B3 MgS / a learned potential, harmonic, at constant volume, without any electrons' part, on a structure that the potential relaxed and DFT didn't / lattice specific heat Cv at 298 K (harmonic phonons, ML potential): 43.4 J/(mol K); vs experiment: MgS (Fm-3m): heat capacity 45.6 J/(mol K) (298.15 K, evaluated compilation)